Simulation summary

## cubic Co1 Fe1 in Pm-3m, (110) surface, d_slab = 9.9 Å
HSE12s results
remark: doubtful: it includes the strain energy of another functional's geometry
surface energy γ: 2.57 J/m²

## MgAuZn in I4mm
r²SCAN results
real dielectric function ε1(633 nm): -11
imaginary relative permittivity (2nk) at 633 nm: 17

## C15H10N2OS in P-1
r²SCAN+rVV10 results
valence-band separation Ev1 − Ev2: 0.34 eV

## orthorhombic Nd4 O4 Se3 in Amm2, n-type carriers
r²SCAN+SOC results
highest power factor normalised by the relaxation time at 300 K: 17 ×10¹⁰ W/(m K² s)
highest power factor normalised by the relaxation time at 600 K: 47 ×10¹⁰ W/(m K² s)
highest power factor normalised by the relaxation time at 900 K: 76 ×10¹⁰ W/(m K² s)

## rock-salt KBr, p-type carriers
r²SCAN+SOC results
Seebeck coefficient at 300 K and a carrier concentration of 1e+18 cm⁻³: 653 μV K⁻¹
Seebeck coefficient at 300 K and a carrier concentration of 1e+19 cm⁻³: 455 μV K⁻¹
Seebeck coefficient at 300 K and a carrier concentration of 1e+20 cm⁻³: 262 μV K⁻¹
Seebeck coefficient at 300 K and a carrier concentration of 1e+21 cm⁻³: 101 μV K⁻¹

## monoclinic Ca1 Ni1 Zn1 in C2/m
r²SCAN results
energy width ΔE of the hyperbolic window: 0.00 eV
average interband contribution to Im(ε) in the 800–2500 nm range: 32

## Tl2Te3 in Cc
vdW-DF2 results
average volume per atom: 42.1 Å^3/atom
expt.: volume 32.91 Å³/atom (diffraction)

## monoclinic Ag2 Si1 Te3 in P21/c
r²SCAN+rVV10 results
effective mass of electrons: 0.55 m0

## orthorhombic C5H6ClN3O in Pnma
r²SCAN+rVV10 results
hole effective mass along the a axis: 2.5 m0
effective mass of holes in the c direction: 19 m0

## orthorhombic ordered Sn0.5Ge0.5Se in Pmn21, absolute temperature 600 K
r²SCAN+rVV10 results
phonon frequency below which 50% of the heat is carried: 42 cm-1
phonon frequency below which 90% of the heat is carried: 100 cm-1

## orthorhombic F4 Mg1 Sr1 in Cmc21, Al_Mg center, at the chemical potential limit most favorable to the defect
r²SCAN with HSE06 band edges results
defect formation energy ΔHD,q (q = +1, EF = EV): -6.75 eV
defect formation energy ΔHD,q (q = -1, EF = EV): 10.21 eV

## Nb2Be17 in R-3m
r²SCAN results
4d orbital population per Nb atom (occupied states): 4.1
niobium 4d band centre (filled states only, Fermi level at zero): -2.46 eV

## rhombohedral ordered Sc2Mg0.5Zn0.5Pd in R-3m
r²SCAN results
remark: metallic, and in good metals electrons carry most of the heat
B/G: 2.78
speed of longitudinal sound waves: 5.02 km/s
vt: 2.48 km/s
Debye velocity: 2.78 km/s
Debye temperature: 310 K
κL,min: 0.78 W/(m K)

## tetragonal Al1 F4 H4 N1 in P42/mbc, (102) surface, terminated by a half-occupied layer of F over HF2, a half-occupied layer of F and 3 H, from the bulk band edges
r²SCAN+rVV10 results
surface ionization potential (IP): 9.32 eV

## rhombohedral Ca1 Cd1 O8 Tl4 in R3m
r²SCAN results
Fermi-level DOS projected onto Tl 6s orbitals (per eV per Tl atom): 0.001
Fermi-level DOS projected onto Tl 6p orbitals (per eV per Tl atom): 0.001
Fermi-level DOS projected onto Ca 3d orbitals (per eV per Ca atom): 0.006
Fermi-level DOS projected onto Cd 4d orbitals (per eV per Cd atom): 0.048
Fermi-level DOS projected onto O 2p orbitals (per eV per O atom): 0.079

## monoclinic S6 Si2 Zr1 in P2/m
r²SCAN+rVV10 results
density: 2.39 g/cc
energy relative to the most stable decomposition products: 24 meV per atom
cohesive energy (E_coh): 4.86 eV per atom